Calculated properties

Calculations on bcc Na with RPBE yield a sound velocity, longitudinal of 3.30 km s⁻¹, a transverse sound velocity v_t of 1.63 km s⁻¹ and a θ_D of 147 K. Experiment gives it a longitudinal speed of sound of 3.305 km/s, a transverse speed of sound of 1620 m/s and a Debye temperature of 158 K (low temperature limit).

With r2SCAN+rVV10, we obtain for Eu in Im-3m a sound velocity, longitudinal of 2.21 km s⁻¹, a transverse sound velocity v_t of 1.28 km s⁻¹ and a θ_D of 118 K. Experimentally, Eu (bcc, Im-3m) has a Debye temperature of 121 K.

With r2SCAN+rVV10, we obtain for a-Si0.69Zr0.24B0.07OxNy (N/(N+O) = 0.5) (remark: a learned potential made the glass) a longitudinal elastic wave speed of 6.99 km s⁻¹ and a transverse speed of sound of 3.93 km s⁻¹.

Calculations on beta-brass (CuZn) in Pm-3m with optB86b-vdW yield a sound velocity, longitudinal of 4.47 km s⁻¹, a transverse sound velocity v_t of 1.97 km s⁻¹ and a θ_D of 248 K. Experiment gives it a Debye temperature of 288 K (from elastic constants, low-temperature elastic constants).

With r2SCAN+rVV10, we obtain for a-Si0.62B0.38OxNy (N/(N+O) = 0.62) (remark: a learned potential made the glass) a longitudinal elastic wave speed of 8.29 km s⁻¹ and a transverse speed of sound of 4.74 km s⁻¹.